Calculations on L-Mg2NF with a hybrid's calculation of manganese's light (HSE06 ΔSCF on r2SCAN+U's structure, scaled to measurement) yield an emission energy E_em of Mn²⁺ of 1.805 eV. With a hybrid's calculation of manganese's light (HSE06 ΔSCF on r2SCAN+U's structure, scaled to measurement), we obtain for monoclinic CaSbS2Br (C2/m) an emission energy E_em of Mn²⁺ of 1.875 eV.